DFT results

[HSE] corundum-type Mg4Ta2O9 [P-3c1]: average volume per atom = 11 Å^3/atom [experiment: volume 10.82 Å³/atom (diffraction)]